Simulation summary

Calculations on PtTe (R-3m) with Eliashberg theory (on r²SCAN's linear response, with PBEsol's spin-orbit correction) yield a r2SCAN electronic specific heat coefficient γ, including any spin-orbit correction of 3.03 mJ/(mol K²), an anisotropic Eliashberg Tc with the r2SCAN functional (incl. SOC correction, if any) of 0.3 K, a λ of 0.42, a superconducting critical temperature Tc from the isotropic Eliashberg equations of 0.2 K, a clean-limit London penetration depth (r2SCAN, with any spin-orbit correction) of 43 nm and a coherence length ξ of the defect-free superconductor from r2SCAN, with any correction for spin-orbit interaction of 3083 nm. Experimentally, PtTe (R-3m) has a Sommerfeld coefficient of 3 mJ/(mol K²) (from 0.63 to 2.3 K, from the heat capacity, on a single crystal) and a superconducting temperature of 0.57 K (by resistivity, susceptibility and heat capacity, on single crystals).